## ScGaTe2Se in Pnma
PET-MAD, harmonic, on a structure that the potential relaxed and DFT didn't results
ratio of the lowest phonon gap's upper edge to its lower (1 if there is no gap) by a learned potential: 1.05
zero-point energy by a learned potential: 25.4 meV per atom
vibrational entropy at 298 K by a learned potential: 197.0 J/(mol K)

## NbIr2Al in Fm-3m
PBEsol+DMFT results
electronic heat capacity coefficient γ: 15.284 mJ/(mol K²)

## SbSe in P-3m1
r2SCAN+rVV10 results
vibrational entropy (50 K): 16.6 J/(mol K)
vibrational entropy (100 K): 40.2 J/(mol K)
vibrational entropy (200 K): 71.0 J/(mol K)
vibrational entropy (298 K): 90.2 J/(mol K)
vibrational entropy (600 K): 124.6 J/(mol K)
vibrational entropy (1000 K): 150.0 J/(mol K)

## C16H12N2O2 in P-1
r2SCAN+rVV10 results
vibrational entropy (50 K): 32 J/(mol K)
vibrational entropy (100 K): 90 J/(mol K)
vibrational entropy (200 K): 186 J/(mol K)
vibrational entropy (298 K): 278 J/(mol K)
vibrational entropy (600 K): 547 J/(mol K)
vibrational entropy (1000 K): 832 J/(mol K)

## Sr2CoMnO6 in I4/mmm
r2SCAN+U results
energy above hull: 63 meV/atom
states at Fermi level: 0.47 per eV per atom
unenhanced Sommerfeld coefficient: 11.1 mJ/(mol K²)
density: 5.61 g/cm³

## Cu2AlSe2S in Cc
DFT (r2SCAN) results
vibrational entropy (50 K): 22.8 J/(mol K)
vibrational entropy (100 K): 66.6 J/(mol K)
vibrational entropy (200 K): 140.4 J/(mol K)
vibrational entropy (298 K): 192.6 J/(mol K)
vibrational entropy (600 K): 292.2 J/(mol K)
vibrational entropy (1000 K): 367.8 J/(mol K)

## Rh5Ga3 in Cmmm
DFT (r2SCAN) results
energy above hull: 29 meV/atom
cohesive energy: 4.98 eV/atom
states at Fermi level: 0.55 per eV per atom
unenhanced Sommerfeld coefficient: 10.40 mJ/(mol K²)
density: 10.94 g/cm³

## La6CBi2N in Fm-3m
r2SCAN+rVV10 results
energy above hull: 33 meV/atom
cohesive energy: 5.22 eV/atom
states at Fermi level: 0.74 per eV per atom
unenhanced Sommerfeld coefficient: 17.3 mJ/(mol K²)
density: 7.78 g/cm³
formation energy with spin-orbit coupling: -0.904 eV/atom

## BiAl(BO3)2 in R-3, temperature: 300
self-consistent phonons (a learned potential corrected by r2SCAN, on DFT's structure as the potential relaxed it when warm) results
vibrational free energy at 300 K by SCPH in a potential corrected to r2SCAN: 79.0 meV per atom
vibrational entropy at 300 K by SCPH in a potential corrected to r2SCAN: 149 J/(mol K)
temperature from which it is stable by SCPH in a potential corrected to r2SCAN: 0.0 K
anharmonicity σ, without zero-point motion, at 300 K by SCPH in a potential corrected to r2SCAN: 0.18

## TiV4Ga in Cmmm
DFT (r2SCAN) results
energy above hull: 73 meV/atom
cohesive energy: 4.51 eV/atom
states at Fermi level: 0.62 per eV per atom
unenhanced Sommerfeld coefficient: 8.82 mJ/(mol K²)
density: 6.12 g/cm³

## Mn2P in I4/mcm
PBEsol+DMFT results
electronic heat capacity coefficient γ: 14.793 mJ/(mol K²)
experiment: Mn2P (P-62m): Sommerfeld coefficient 23.7 mJ/(mol K²) (by adiabatic calorimetry)

## MgPtAl4 in Cmcm
DFT (r2SCAN) results
energy above hull: 51 meV/atom
cohesive energy: 4.10 eV/atom
states at Fermi level: 0.28 per eV per atom
unenhanced Sommerfeld coefficient: 3.96 mJ/(mol K²)
density: 5.15 g/cm³
formation energy with spin-orbit coupling: -0.468 eV/atom

## Mg7In in I4/mmm
DFT (r2SCAN) results
energy above hull: 10 meV/atom
cohesive energy: 1.84 eV/atom
states at Fermi level: 0.36 per eV per atom
unenhanced Sommerfeld coefficient: 6.88 mJ/(mol K²)
density: 2.63 g/cm³

## Ce6WO12 in R-3
r2SCAN+U results
states at Fermi level: 0.96 per eV per atom
unenhanced Sommerfeld coefficient: 43.1 mJ/(mol K²)
density: 6.98 g/cm³
states at Fermi level with spin-orbit coupling: 0.97 per eV per atom

## Ti2TaGeSi5 in C2
PBEsol+DMFT results
electronic heat capacity coefficient γ: 6.894 mJ/(mol K²)

## Ti2Mn2IrPtAl2 in P-4m2
DFT (r2SCAN) results
energy above hull: 28 meV/atom
cohesive energy: 5.21 eV/atom
states at Fermi level: 0.38 per eV per atom
unenhanced Sommerfeld coefficient: 7.12 mJ/(mol K²)
density: 9.55 g/cm³
formation energy with spin-orbit coupling: -0.730 eV/atom

## SrCuSi in P-6m2
DFT (r2SCAN) results
energy above hull: 36 meV/atom
cohesive energy: 3.83 eV/atom
states at Fermi level: 0.50 per eV per atom
unenhanced Sommerfeld coefficient: 3.54 mJ/(mol K²)
density: 4.39 g/cm³

## Ni4Zn in I4/m, (110) surface plane, 11.7 Å film
PBEsol+DMFT results
electronic heat capacity coefficient γ: 64.05 mJ/(mol K²)

## Zr2MnIn in P4/mmm
PBEsol+DMFT results
electronic heat capacity coefficient γ: 5.252 mJ/(mol K²)

## HfNb2WC3 in R3m, at 1.5 GPa
PBEsol+DMFT results
electronic heat capacity coefficient γ: 8.169 mJ/(mol K²)

## Tl4CdI6 in P4/mnc
r2SCAN+rVV10 results
isochoric heat capacity (50 K): 216 J/(mol K)
isochoric heat capacity (100 K): 256 J/(mol K)
isochoric heat capacity (200 K): 270 J/(mol K)
isochoric heat capacity (298 K): 272 J/(mol K)
isochoric heat capacity (600 K): 274 J/(mol K)
isochoric heat capacity (1000 K): 274 J/(mol K)

## Hf10AuSn7 in P-31m
DFT (r2SCAN) results
energy above hull: 0.0 meV/atom
cohesive energy: 5.45 eV/atom
states at Fermi level: 0.55 per eV per atom
unenhanced Sommerfeld coefficient: 23.2 mJ/(mol K²)
density: 12.18 g/cm³
formation energy with spin-orbit coupling: -0.467 eV/atom

## Ti3TaAl2N2 in P3m1
DFT (r2SCAN) results
energy above hull: 57 meV/atom
cohesive energy: 6.01 eV/atom
states at Fermi level: 0.40 per eV per atom
unenhanced Sommerfeld coefficient: 7.60 mJ/(mol K²)
density: 6.37 g/cm³
formation energy with spin-orbit coupling: -1.168 eV/atom

## La12Ni5Ga in Immm
DFT (r2SCAN) results
energy above hull: 8 meV/atom
cohesive energy: 4.32 eV/atom
states at Fermi level: 0.87 per eV per atom
unenhanced Sommerfeld coefficient: 36.9 mJ/(mol K²)
density: 6.60 g/cm³